Simulation summary

Sc3NiIn2 (P4/mmm); GGA-PBEsol; V/N: 20 Å³ per atom
hexagonal TeZn (P6_422); PET-OMAD-S (machine-learned potential); V/N: 25 Å³ per atom; vs experiment: TeZn (F-43m): volume = 28.08 Å³/atom (diffraction)
trigonal Mn2Na14O9 (P-3); r2SCAN+U; V/N: 14 Å³ per atom; vs experiment: volume = 14.41 Å³/atom (diffraction)
La2Zn12Al5 (R-3m); r²SCAN; V/N: 17 Å³ per atom
cubic Cr2Ta (Fd-3m), +1% axial strain in the [111] direction; HSE06; V/N: 14 Å³ per atom; vs experiment: unstrained Cr2Ta (P63/mmc): volume = 14.11 Å³/atom (diffraction)
orthorhombic Cu2MnPd (Pmmn); r²SCAN; V/N: 13 Å³ per atom
orthorhombic Br5Cs2LiPb (Cmc2_1); r2SCAN+rVV10; V/N: 37 Å³ per atom
FeNi2Ir3 (C2/m); r²SCAN; V/N: 13 Å³ per atom
rhombohedral Ni9Ti2Y (R-3m); SevenNet-l3i5 (machine-learned potential); V/N: 13 Å³ per atom
rhombohedral GaMgNiSr (R3m); r²SCAN; V/N: 23 Å³ per atom
monoclinic Ag2Ga2S3Te (C2), (010) in-plane biaxial strain of +0.75%; GGA-PBEsol; V/N: 23 Å³ per atom
rhombohedral ordered Ga0.5Al0.5Sb (R3m); revTPSS; V/N: 29 Å³ per atom
trigonal BaILuO6 (P312), (0001) in-plane biaxial strain of +1%; PBEsol+D3(BJ); V/N: 16 Å³ per atom
orthorhombic Ba2HfSSeTe2 (Immm); PET-MAD-S 1.6 (machine-learned potential); V/N: 33 Å³ per atom
tetragonal CGe3Si2 (I-4m2), (001) in-plane biaxial strain of +0.5%; GGA-PBEsol; V/N: 18 Å³ per atom
Al2CO (R-3m), +1% biaxial strain in the (11-20) plane; vdW-DF; V/N: 11 Å³ per atom
tetragonal Au5Ta (P4/mmm); PET-OMat-S (machine-learned potential); V/N: 18 Å³ per atom
triclinic ordered TiS0.5Se1.5 (P-1); rVV10; V/N: 23 Å³ per atom
rhombohedral ordered Mg0.5Zn0.5S (R3m), (0001) in-plane biaxial strain of -1.5%; PBEsol+D3(BJ); V/N: 20 Å³ per atom
monoclinic ordered Ge0.75Sn0.25C (Pm); GGA-PBEsol; V/N: 14 Å³ per atom
rhombohedral AuPd2Ta (R-3m); PET-MAD-S 1.6 (machine-learned potential); V/N: 16 Å³ per atom
rhombohedral Al7As2Sb5 (R3m), +2% axial strain in the [11-20] direction; PET-OMAD-S (machine-learned potential); V/N: 28 Å³ per atom
monoclinic Fe4IrNi (P2_1/m); r²SCAN; V/N: 12 Å³ per atom
CoNi8 (I4/mmm); HISS; V/N: 11 Å³ per atom
tetragonal SnVZr (I4/mmm); r2SCAN+SOC; V/N: 20 Å³ per atom
Ca2Pt5Cu2In (P4/mbm); r²SCAN; V/N: 17 Å³ per atom
tetragonal N4Si2SrZn (I-4); WC; V/N: 12 Å³ per atom
tetragonal InPd6Y (P4/mmm); r²SCAN; V/N: 17 Å³ per atom
HfTi2C (Cmmm); AM05; V/N: 15 Å³ per atom
rhombohedral La6O19Sr13 (R-3); r²SCAN; V/N: 17 Å³ per atom
trigonal CdMg2S4Zn (P3m1); GGA-PBEsol; V/N: 22 Å³ per atom
hexagonal CoGeN2 (P6_3/mmc); LDA; V/N: 10 Å³ per atom